{"formula": "Ba2AgO2Cl", "sg": "R-3m", "xc": "r2SCAN+rVV10", "cell volume per atom [Å³ per atom]": 25.6}
{"formula": "YRh3B2", "sg": "P6/mmm", "xc": "PBEsol", "cell volume per atom [Å³ per atom]": 12.9}
{"formula": "ordered Hf0.5Ti0.5N", "sg": "I41/amd", "xc": "anisotropic Eliashberg theory in PBEsol", "anisotropic Eliashberg Tc [K]": 12.0}
{"formula": "Rb2LuInBr6", "sg": "P21", "xc": "r2SCAN+rVV10", "theoretical bandgap [eV]": 3.74}
{"formula": "ordered Hf0.5Zr0.5SeTe", "sg": "Pm", "xc": "LDA", "E_form [eV atom⁻¹]": -1.14}
{"formula": "PbSnTe4", "sg": "P-3m1", "xc": "r2SCAN+rVV10", "E_form [eV atom⁻¹]": -0.21}
{"formula": "LuCr2Ga4", "sg": "I4/mmm", "xc": "r2SCAN", "calculated density [g/cm^3]": 8.10, "energy above the convex hull of competing phases [meV per atom]": 38, "crystal binding energy relative to isolated atoms [eV atom⁻¹]": 3.54, "DOS at the Fermi level [per eV per atom]": 0.31}
{"formula": "CdTe5", "sg": "Pmna", "xc": "PBEsol", "E_form [eV atom⁻¹]": 0.08}
{"formula": "KBF4", "sg": "Cc", "xc": "PBE", "calculated density [g/cm^3]": 2.10, "energy above the convex hull of competing phases [meV per atom]": 6, "crystal binding energy relative to isolated atoms [eV atom⁻¹]": 4.98, "experimental value": "KBF4 (Pnma): density 2.55 g/cm³ (298 K)"}
{"formula": "Na2AgSb", "sg": "Cmcm", "xc": "r2SCAN", "ion-clamped dielectric constant passed to AMSET": 10.4}
{"formula": "KOCN", "sg": "Ima2", "xc": "r2SCAN", "E_form [eV atom⁻¹]": -1.08}
{"formula": "LaBiO2Se", "sg": "P4/mmm", "xc": "r2SCAN+rVV10", "magnetic moment per atom [μ_B/atom]": 0.00}
{"formula": "KInF3", "sg": "P-1", "xc": "r2SCAN", "calculated density [g/cm^3]": 3.66, "energy above the convex hull of competing phases [meV per atom]": 68, "crystal binding energy relative to isolated atoms [eV atom⁻¹]": 3.88}
{"formula": "rutile SnO2", "sg": "P42/mnm", "case": "neutral tin vacancy, supercell size: 24 atoms", "xc": "PBEsol", "total spin magnetic moment of the cell [Bohr magnetons]": 3.937, "largest single-site spin moment (m_max) [Bohr magnetons]": 0.408}
{"formula": "ordered In0.5Ga0.5P0.5Sb0.5", "sg": "R3m", "case": "-0.75% isotropic strain within the (0001) plane", "xc": "PBEsol", "remark": "without LO-TO splitting", "ω_max(Γ) [cm⁻¹]": 332}
{"formula": "Gd2RuGe2", "sg": "C2/m", "xc": "r2SCAN", "maximum atomic magnetic moment μ_max [Bohr magnetons]": 7.23, "magnetisation μ0M [T]": 1.64, "Fermi-level spin polarization magnitude [%]": 11, "energy by which FM order is favored over the best competing order [meV per magnetic atom]": 6}
{"formula": "MgHgZnTe3", "sg": "P3m1", "case": "-4.5% biaxial strain in the (0001) plane, other dimensions held", "xc": "PBE0@PBE", "theoretical bandgap [eV]": 1.95}
{"formula": "Cs2GeCl6", "sg": "Fm-3m", "xc": "r2SCAN", "cell volume per atom [Å³ per atom]": 30.6, "experimental value": "volume 29.56 Å³/atom (diffraction)"}
{"formula": "Sc2BC2", "sg": "I4/mmm", "xc": "PBEsol", "product of resistivity and electron mean free path along the c direction [10⁻¹⁶ Ω m²]": 10.12}
{"formula": "rhombohedral YOF", "sg": "R-3m", "case": "P = 5 GPa", "xc": "PBEsol", "frequency of the lowest Γ-point optical mode (negative values denote imaginary frequencies) [cm⁻¹]": 140.9}
{"formula": "CoAl3", "sg": "P4/mmm", "xc": "PBEsol", "N(E) within ~0.2 eV of EF [states/eV per atom]": 0.456, "⟨vF⟩ [10⁵ m/s]": 5.709, "Voigt–Reuss–Hill shear modulus [GPa]": 35.53, "polycrystalline Young's modulus (Hill) [GPa]": 96.46, "C11 [GPa]": 241.2, "C12 [GPa]": 61.33}
{"formula": "TiS", "sg": "P63/mmc", "case": "(10-10) surface, 8.5 Å film", "xc": "PBE", "specific surface energy [J m⁻²]": 1.07}
{"formula": "AlB2-type YB2", "xc": "PBEsol", "N(E) within ~0.2 eV of EF [states/eV per atom]": 0.331, "⟨vF⟩ [10⁵ m/s]": 5.991, "isotropically averaged Drude plasma energy [eV]": 5.284, "basal-plane Drude plasma energy ħω_p [eV]": 5.499, "Drude ħω_p (c-axis component) [eV]": 4.825, "directionally averaged resistivity–mean free path product [10⁻¹⁶ Ω m²]": 11.18}
{"formula": "Li2CN2", "sg": "I4/mmm", "xc": "LDA", "frequency of the lowest Γ-point optical mode (negative values denote imaginary frequencies) [cm⁻¹]": 293.8}
{"formula": "Na4H3(OH)", "sg": "R3m", "xc": "rev-vdW-DF2", "E_form [eV atom⁻¹]": -0.62}
{"formula": "Sr2YTaO6", "sg": "I4/m", "xc": "r2SCAN+rVV10", "theoretical minimum direct band gap [eV]": 4.481, "experimental value": "Sr2YTaO6 (P21/c): band gap 4.7 eV (powder, diffuse reflectance)"}
{"formula": "HfO2: polar orthorhombic HfO2 with 1 Si added, and 1 Hf and 2 O removed, in charge state +2, structure 61a4fa", "xc": "PBEsol", "energy referenced to the starting point [eV]": -0.42}
{"formula": "CaHg2F6", "sg": "P-62m", "xc": "r2SCAN+rVV10", "theoretical bandgap [eV]": 2.29}
{"formula": "PbBr2", "sg": "P-3m1", "case": "(0001) face", "xc": "r2SCAN+rVV10", "specific surface energy [J m⁻²]": 0.09}
{"formula": "HfCd3", "sg": "I4/mmm", "xc": "PBEsol", "N(E) within ~0.2 eV of EF [states/eV per atom]": 0.690, "⟨vF⟩ [10⁵ m/s]": 4.514, "isotropically averaged Drude plasma energy [eV]": 4.759, "basal-plane Drude plasma energy ħω_p [eV]": 4.637, "Drude ħω_p (c-axis component) [eV]": 4.993, "directionally averaged resistivity–mean free path product [10⁻¹⁶ Ω m²]": 11.91}
{"formula": "AgScSe2", "sg": "P-3m1", "xc": "HSE06", "cell volume per atom [Å³ per atom]": 21.9}
{"formula": "PdP4S5", "sg": "P21/m", "xc": "derived from perturbation theory for the dielectric response (r2SCAN)", "maximum refractive index n over all polarization directions": 2.61, "average Pd BEC [e]": -0.67}